Simulation summary

At the r²SCAN level, Ba1 Ge1 Ir1 O6 in No. 149 shows an E_above_hull of 22 meV/atom, an energy of cohesion of 5.05 eV atom⁻¹, a crystal density of 6.30 g/cm³ and an E_form (SOC) of -1.714 eV atom⁻¹.
According to r2SCAN0, Be1 F2 in No. 15 has an average volume per atom of 12.5 Å3/atom. In experiments on Be1 F2 (P6222), the volume is 12.43 Å³/atom (diffraction).
At the r2SCAN+rVV10 level, Bi2 Cs1 Rb2 Tl1 in No. 72 shows a heat of formation of -0.40 eV atom⁻¹.
At the r2SCAN+rVV10 with HSE06 band edges level, P31c Si3N4(10-10) on Pnma LaFeO3(001), fit 2 shows a valence band discontinuity ΔEv (positive if higher in Si3N4) of 1.18 eV and a conduction band discontinuity ΔEc (positive if higher in Si3N4) of 3.67 eV.
At the SG4 level, Ta2MoCo in P4/mmm shows a calculated bandgap of 0.00 eV.
According to r2SCAN+rVV10, As2 Ba1 Sr1 Zn1 in No. 36 has a Sr NQCC (absolute value) of 26.6 MHz, a highest Sr NQR frequency of 4.43 MHz, a zinc electric field gradient (Vzz) of -2.69 ×10²¹ V/m², a ηQ(Zn) of 0.54, a Zn NQCC (absolute value) of 7.94 MHz and a highest Zn NQR frequency of 2.27 MHz.
According to r²SCAN, Ag1 Cu2 Y2 in No. 65 has an Y 4d contribution to N(EF) in states per eV per Y atom of 0.97, a Cu 3d contribution to N(EF) in states per eV per Cu atom of 0.068 and an Ag 4d contribution to N(EF) in states per eV per Ag atom of 0.055.
According to r2SCAN+rVV10, Br3 Cd1 Cs1 in No. 194 has a phonon free energy at 50 K of 13 meV/atom, a phonon free energy at 100 K of 3 meV/atom, a phonon free energy at 200 K of -33 meV/atom, a phonon free energy at 298 K of -81 meV/atom, a phonon free energy at 600 K of -272 meV/atom and a phonon free energy at 1000 K of -585 meV/atom.
At the r2SCAN+rVV10 level, C22H14BrN3 in No. 9 shows a heat of formation of 0.05 eV atom⁻¹.
At the MACE-MPA-0 (machine-learned potential) level, Fe3 Mn4 Ni1 in No. 123 (remark: without LO-TO splitting) shows a highest-frequency Γ mode without LO–TO splitting of 221 cm-1.
At the r2SCAN+rVV10 shifted to the HSE06 gap level, Ag2 Ba1 Se2 in No. 15 shows a n(0) of 2.54, an optical permittivity ε_opt of 6.44, a refractive index at 589 nm of 2.82, a zero-frequency electronic birefringence Δn(0) of 0.165, a birefringence at 589 nm of 0.321 and a photon energy hν at the 1 per micron onset of direct absorption of 2.26 eV.
According to r2SCAN with HSE06 band edges, the point defect Cl_O in Dy1 O2 Rb1 in No. 166 (at the defect's most favorable μ limit) (remark: further charges may be stable) has an E_form at the VBM (q = 0) of 4.25 eV.